Within PET-OMAD-S (machine-learned potential), KInS₂ [R3m] is found to have a K0 of 46 GPa.
TbNiGe₂ [Cmcm] was studied in DFT (r2SCAN), where its K0 equals 111 GPa.
In₄GeSe₄ [Pa-3] was studied in r²SCAN+rVV10, where its K0 equals 33 GPa.
Within DFT (r2SCAN), Pd₄Pt₅Ga₄ [I4/m] is found to have a K0 of 196 GPa.
Mg₄PtPdGe₂ [P-6m2] was studied in PET-MAD-S 1.6 (machine-learned potential), where its K0 equals 76 GPa.
Within DFT (r2SCAN), CaYAlSiO₆ [Pc] is found to have a K0 of 211 GPa.
NbRuCo4 [F-43m] was studied in MACE-MPA-0 (machine-learned potential), where its K0 equals 230 GPa.
langbeinite thallium cadmium sulfate was studied in optB88-vdW, where its K0 equals 33 GPa.
La₃Au₄Zn₇ [C2/m] was studied in DFT (r2SCAN), where its K0 equals 87 GPa.
Within DFT (r2SCAN), Mg₇In [P-6m2] is found to have a K0 of 42 GPa.
Within DFT (r2SCAN), Cu2AuZn8 [Imm2] is found to have a K0 of 109 GPa.
Ca₂Pd₃Au [R-3m] was studied in DFT (r2SCAN), where its K0 equals 103 GPa.
Within DFT (PBEsol), SrNbIr2Al [I-4m2] is found to have a K0 of 138 GPa.
Within DFT (r2SCAN), Sc3RhS6 [R-3] is found to have a K0 of 76 GPa.
Within DFT (r2SCAN), tetragonal niobium oxyphosphate is found to have a K0 of 60 GPa.
Within DFT (r2SCAN), Ba₂Ca₂Ni₃C₅ [C2/m] is found to have a K0 of 71 GPa.
Within DFT (r2SCAN), PtCu₂Au₈ [C2/m] is found to have a K0 of 164 GPa.
Within DFT (r2SCAN), Zr₃Ru₄Zn [R-3m] is found to have a K0 of 193 GPa.
Within DFT-LDA, Pb₂TiS₃Se₃ [P3m1] is found to have a K0 of 42 GPa.
Within DFT (r2SCAN), RhSi₃P₃ [P1] is found to have a K0 of 132 GPa.
NbTi₂MoB₄ [Amm2] was studied in DFT (PBEsol), where its K0 equals 263 GPa.
CaHoCd₄ [P6/mmm] was studied in DFT (r2SCAN), where its K0 equals 47 GPa.
TiP-type molybdenum monocarbide was studied in DFT (r2SCAN), where its K0 equals 349 GPa.
Within r²SCAN+rVV10, SbICl₂ [P-1] is found to have a K0 of 7 GPa.
YPSe₃S [P-1] was studied in r²SCAN+rVV10, where its K0 equals 21 GPa.
CsNa₂BN₂ [I4/mmm] was studied in DFT (PBEsol), where its K0 equals 44 GPa.
Within DFT (r2SCAN), Co₄Pt₃ [I4/mmm] is found to have a K0 of 233 GPa.
AgCo₂SbTe₄ [I-42m] was studied in DFT (PBEsol), where its K0 equals 62 GPa.
Within r²SCAN+rVV10, Bi₂Mg₁₀Te₇ [C2] is found to have a K0 of 37 GPa.
Ag₅Pd₃Al [Imm2] was studied in MACE-MPA-0 (machine-learned potential), where its K0 equals 103 GPa.
Within r²SCANh, Fe₄O₅ [Cmcm] is found to have a K0 of 209 GPa. Measurements on it find a bulk modulus of 201 GPa (high-pressure Fe4O5, powder, 300 K, synchrotron XRD in diamond-anvil cell).
Within r²SCAN+rVV10, C₁₆H₁₈O₂ [Fdd2] is found to have a K0 of 11 GPa.